First-principles data

At the r²SCAN level, Ca2Ni3Ge2 [Pmma] shows a ρ of 5.35 g/cm3, an E_compound − E_competing phases of -9 meV per atom, an energy of cohesion of 4.21 eV atom⁻¹ and a total DOS at the Fermi energy of 0.56 per eV per atom.
At the GGA-PBE level, NaFe2Al6Si3 [P6/mmm] shows a ρ of 3.23 g/cm3, an E_compound − E_competing phases of -4 meV per atom, an energy of cohesion of 4.03 eV atom⁻¹ and a total DOS at the Fermi energy of 0.21 per eV per atom.
At the r²SCAN level, Si_(1−x)Ge_x (x = 25%) doped with 10^20 cm⁻³ Ga and grown at 400 °C shows a log10 of the hole concentration in cm⁻³ of 20.00, an acceptor level EA of 0.0320 eV and a solute supersaturation Δμ of 0.202 eV.
According to GGA-PBEsol, NbTa2 [P-3m1] has an atomic volume of 17.6 Å³/atom.
According to GGA-PBEsol, LiBaAuSnAs [P4/nmm] has a square-wire resistivity ρ (w = 8 nm, T = 300 K) of 46.1 μΩ·cm.
According to a Pourbaix diagram (r²SCAN+U, with tabulated energies of ions and oxides), KMn2O4 [P-1] has a maximum fraction of atoms other than O and H dissolved or released as gas at pH 0 between 1.23 and 1.8 V of 100 %, a volume of O-bearing solid corrosion products normalised to the parent volume where the parent is least stable in the 1.23 to 1.8 V window at pH 0 of 0.0 and a maximum aqueous decomposition free energy ΔG_pbx between 1.23 and 1.8 V at pH 0 of 0.51 eV atom⁻¹.
According to mBJ, wolframite indium orthotantalate [P2/c] has an electron band mass of 1.21 m_e.
According to r²SCAN, Mo3Ag [Pm-3m] has a room-temperature resistivity of 12.1 μΩ·cm.
According to PET-OMAD-S (machine-learned potential), a free-standing 2D crystal of InS (indium(II) sulfide) (uniaxially strained in-plane by -0.75%, normal to a shortest lattice vector) has an E(ε) − E(0) of 0.303 meV per atom and a 2D uniaxial stress σ (positive in tension) of -0.390 N/m.
According to r²SCAN, HfTiC2 [P4/mmm] (remark: doubtful: it includes the strain energy of another functional's geometry) has a mixing energy relative to TiC and HfC in the Fm-3m structure of 62.35 meV per atom.
According to GGA-PBEsol, N-site O (site 4 of 4) in GeSi2N4 [Cc] (1 out of 16) has a lattice constant a of 6.547 Å, a cell parameter along the b axis of 9.388 Å, a c lattice constant of 5.699 Å, a ⟨d⟩ from the doped site to its 3 NNs of 1.861 Å and a relative change in volume per atom of 1.199 %.
At the vdW-DF-C09 level, WC-type molybdenum monocarbide shows an atomic volume of 10.3 Å³/atom.